Calculated properties

compound  symmetry  functional  remark  heat of formation [eV/atom]  measured
MgAu<sub>5</sub>  #189  OFR2  -  -0.25  -
Hf<sub>3</sub>TiRu<sub>4</sub>  #47  r2SCAN  -  -0.83  -
Ge2Te3  Cc  r2SCAN+rVV10  -  0.04  -
Mg<sub>3</sub>Pd<sub>4</sub>In<sub>2</sub>  #164  HSE06  -  -0.76  -
AgCd<sub>5</sub>Cl<sub>12</sub>  #12  r2SCAN+rVV10  -  -1.27  -
Br12Hg4Li3Rb  R32  r2SCAN+rVV10  -  -0.96  -
Ru3WO8  Immm  r2SCAN+D3(BJ)  -  -1.48  -
Ir2Cu  P-3m1  r2SCAN  -  0.06  -
Cu<sub>3</sub>Ga<sub>2</sub>IrO<sub>6</sub>  #193  r2SCAN  -  -1.21  -
HgTeI  C2/m  r2SCAN+rVV10  -  -0.23  -
SrAgIn<sub>2</sub>Sn  #107  r2SCAN  -  -0.43  -
SmYO<sub>2</sub>(O<sub>2</sub>)  #8  r2SCAN  -  -3.19  -
silver tetrabromoaluminate  #112  r2SCAN+rVV10  -  -0.98  -
BaIr<sub>2</sub>Sn<sub>2</sub>  #70  MS0  doubtful: it includes the strain energy of another functional's geometry  -0.38  -
AuCu3-type uranium trialuminide  -  vdW-DF3-opt2  -  -0.13  formation enthalpy = -27.3 kcal/mol (298 K)
Ca<sub>2</sub>InSbO<sub>6</sub>  #14  r2SCAN  -  -2.44  -
Ni<sub>5</sub>Pt<sub>10</sub>CuZn<sub>3</sub>Al  #6  r2SCAN  -  -0.39  -
PrLu<sub>31</sub>O<sub>32</sub>(O<sub>2</sub>)<sub>16</sub>  #8  r2SCAN  -  -3.19  -
TiCo<sub>2</sub>B<sub>4</sub>  #71  MS-PBEl  doubtful: it includes the strain energy of another functional's geometry  -0.59  -
C15H16N2O2  P-1  r2SCAN+rVV10  -  -0.16  -
platinum diarsenide  #205  optB88-vdW  -  -0.49  formation enthalpy = -175.7 kJ/mol (powder, 298 K, torsion effusion decomposition pressures)
Rb<sub>2</sub>AgAuSe<sub>2</sub>  #187  PBEsol  -  -0.65  -
Li<sub>2</sub>InGaSe<sub>4</sub>  #82  PBEsol  -  -0.86  -
RbGa<sub>3</sub>O<sub>5</sub>  #51  r2SCAN  -  -2.03  -
CsYTe3O8  R-3  HSE06  -  -1.68  -
Fr<sub>3</sub>RhO<sub>3</sub>  #11  r2SCAN+rVV10  -  -1.20  -
V2FeCoP2  Pmc21  r2SCAN  -  -0.77  -
Co4IrS8  C2/m  r2SCAN  -  -0.44  -
HgMg<sub>3</sub>O<sub>4</sub>  #115  optB88-vdW  -  -2.34  -
CrW<sub>3</sub>(PO<sub>4</sub>)<sub>6</sub>  #1  r2SCAN+U  -  -2.36  -
La<sub>2</sub>Ni  #140  PBEsol  -  -0.15  -
NdNi12B6  Cmc21  r2SCAN  -  -0.40  -